Calculations on tetragonal BaMnPdAs2 (space group P4/mmm) with GGA-PBE yield a theoretical density of 6.56 g/cm³, a decomposition energy (negative if stable) of 39 meV per atom, a cohesive energy of the solid of 3.77 eV atom⁻¹ and a N(EF) of 0.40 per eV per atom.

Calculations on the point defect O(i)^× in trigonal TaSi2 (space group P3_212) (27-atom cell, Ta-rich) with GGA-PBEsol yield a formation enthalpy of 0.0 eV.

As measured, BiCl3 (phase not stated) has a density of 4.75 g/cm³ (298 K). Calculations on orthorhombic BiCl3 (space group Pnma) with r2SCAN+D4 yield a theoretical density of 4.33 g/cm³.

Calculations on orthorhombic BaCaGe (space group Pnma) with DD-r2SCANH with spin-orbit coupling yield a DD-r²SCANH direct–fundamental gap difference Eg,dir − Eg of 0.00 eV.

Calculations on orthorhombic HfTi2Si3 (space group Cmmm) (at 4 GPa) with r²SCAN yield a mean atomic volume of 15 Å3/atom.

With PET-OMAD, quasi-harmonic to first order (on a structure that the potential relaxed and DFT didn't), we obtain for Zr2GeAs (space group Cmcm) a direction-averaged linear CTE at 300 K (MLIP) of 12.8 ×10⁻⁶ K⁻¹, a mean Grüneisen constant at 300 K using a machine-learned force field of 2.23, a lattice thermal expansion coefficient (1/a)(da/dT) at 300 K with an ML potential of 31.1 ×10⁻⁶ K⁻¹, a coefficient of thermal expansion in the b direction at 300 K calculated with a machine learning interatomic potential of -11.3 ×10⁻⁶ K⁻¹ and an αc (300 K, MLIP) of 18.7 ×10⁻⁶ K⁻¹.

With r²SCAN, we obtain for tetragonal YRh2Si2 (space group I4/mmm) a calculated band-gap energy of 0.0 eV.

With r²SCAN, we obtain for Li3CuH5 (space group P4/mbm) a theoretical density of 1.96 g/cm³, a decomposition energy (negative if stable) of 124 meV per atom, a cohesive energy of the solid of 2.44 eV atom⁻¹ and a N(EF) of 0.20 per eV per atom.

Calculations on SrSn2Se4 (space group Ama2) (temperature: 300) with Boltzmann equation in PET-MAD, on a structure that the potential relaxed and DFT didn't yield an average lattice thermal conductivity at 300 K from the Boltzmann transport equation with a machine-learned potential of 0.32 W/mK, a largest eigenvalue of the κl tensor at 300 K (MLIP + BTE) of 0.34 W/mK, a MLIP-BTE phonon thermal conductivity at 300 K, minimised over all directions of 0.30 W/mK, a lattice thermal conductivity anisotropy ratio κ_max/κ_min at 300 K (BTE, machine-learned potential) of 1.12, a mean phonon thermal conductivity κph at 300 K for isotopically pure material (Boltzmann transport, machine-learned force field) of 0.32 W/mK and an average phonon linewidth-to-frequency ratio at 300 K from the Boltzmann transport equation with a machine-learned interatomic potential of 7.6 %.

With r²SCAN, we obtain for rhombohedral CuTaO3 (space group R-3c) a theoretical density of 8.83 g/cm³, a decomposition energy (negative if stable) of 81 meV per atom and a cohesive energy of the solid of 6.31 eV atom⁻¹.

With GGA-PBE, we obtain for cubic Fe2VAl (space group Fm-3m) a net magnetic moment μ of 0.0 μ_B/atom.

In the lab, CdS (F-43m) shows a volume of 24.81 Å³/atom (diffraction). With DFT-LDA, we obtain for zinc-blende CdS (space group F-43m) a mean atomic volume of 24 Å3/atom.